With r2SCAN+rVV10 with HSE06 band edges, we obtain for Pm-3m LaAlO3(110) on Pm-3m SrTiO3(110) a valence offset (film less substrate) of -0.132 eV and a conduction offset (film less substrate) of 1.40 eV. In experiments on the interface of SrTiO3 with LaAlO3, the valence band offset is 0.35 eV (SrTiO3's edge is the higher, LaAlO3 film grown by molecular beam epitaxy on SrTiO3, core-level photoemission). With HSE06 with spin–orbit coupling, we obtain for Zn2SiTe4 in I-42m a undoped Seebeck coefficient (900 K) of 5 μV/K. Calculations on Ga2SbTe4 in #87 with PET-OMAD-S (machine-learned potential) yield a lowest optical phonon at the zone centre (negative if imaginary) of -78.14 cm⁻¹. Calculations on Pd3S in #63 with hybrid DFT (HSE06) yield a calculated band gap of 0.00 eV. With DFT (r2SCAN), we obtain for VW6O12 in #148 a largest atomic moment of 1.86 μB, a magnetisation of 0.00 T and a lead of parallel spins over the best other order of -10 meV per magnetic atom. Calculations on Ag6GeF12 in #148 with DFT (r2SCAN) yield a states at the Fermi level per eV per atom of its element (Ag 4d) of 0.87, a states at the Fermi level per eV per atom of its element (Ge 4s) of 0.006, a states at the Fermi level per eV per atom of its element (Ge 4p) of 0.007 and a states at the Fermi level per eV per atom of its element (F 2p) of 0.18. With optB86b-vdW, we obtain for a (001) film of TiNiCu2 (about 10 Å thick ({001} on the underlying tetragonal axes), with Co for the outermost Cu) a work function of 4.55 eV. Calculations on VRu5 in #65 with OFR2 yield a density of states within about 0.2 eV of the Fermi level of 1.085 states/eV per atom. Calculations on Ba3Fe2NpO9 in #164 with r2SCAN+U yield an electron density of states mass of 38 m_e, an effective density of conduction states at 300 K of 5.8e+21 per cm³, a distance to the next conduction band of its spin of 0.00 eV, a hole density of states mass of 28 m_e, an effective density of valence states at 300 K of 3.7e+21 per cm³ and a distance to the next valence band of its spin of 0.22 eV. Calculations on Ba2RhCuN in #123 with r2SCAN+rVV10 yield a colour CIELAB (L*) of 75, a colour CIELAB (a*) of 0.00, a colour CIELAB (b*) of 0.00 and a colour CIELAB (C*) of 0.00. With r2SCAN+rVV10, we obtain for TeO2 in P-1 a vibrational free energy (50 K) of 60 meV/atom, a vibrational free energy (100 K) of 58 meV/atom, a vibrational free energy (200 K) of 46 meV/atom, a vibrational free energy (298 K) of 26 meV/atom, a vibrational free energy (600 K) of -73 meV/atom and a vibrational free energy (1000 K) of -259 meV/atom. Calculations on Cu2PdO3 in #66 with r2SCAN+U+rVV10 yield a largest atomic moment of 0.63 μB, a magnetisation of 0.00 T and a lead of parallel spins over the best other order of -35 meV per magnetic atom. With r2SCAN+U, we obtain for yttrium chromite in #15 a net magnetic moment of 0.00 μB/atom. Calculations on ZrMoMn4 in #216 with DFT (r2SCAN) yield a volume of 15.2 Å³/atom. Calculations on the complex formed by a substitutional silicon impurity at the hafnium site and a zirconium vacancy in ordered Hf0.5Zr0.5O2 in #7 (atomically ordered alloy) with hybrid DFT (HSE06) (remark: Si_Hf–v_Zr(0) can rearrange into a lower defect; the host may rearrange around Si_Hf–v_Zr(0); Si_Hf–v_Zr can rearrange into a lower defect; v_Zr(0) can rearrange into a lower defect; the host may rearrange around v_Zr(0); v_Zr can rearrange into a lower defect) yield a binding energy (positive if they attract) (Si_Hf(0) + v_Zr(0) → Si_Hf–v_Zr(0)) of 0.76 eV. With PET-MAD-S 1.6 (machine-learned potential), we obtain for silicon a volume of 20.2 Å³/atom. In experiments on Si (Fd-3m), the volume is 20.02 Å³/atom (diffraction).